DFT results

[r2SCAN+rVV10] Zr₃S₄Te₂ (P3̄m1, #164), +1% biaxial strain in the (0001) plane: strain normal to the (0001) plane = -0.566 %
[r2SCAN+rVV10] C₄H₈AgNO₄S₂ (P2₁/c, #14): volume = 10.1 Å³ per atom [experimental value: volume = 10.65 Å³/atom (296 K, diffraction)]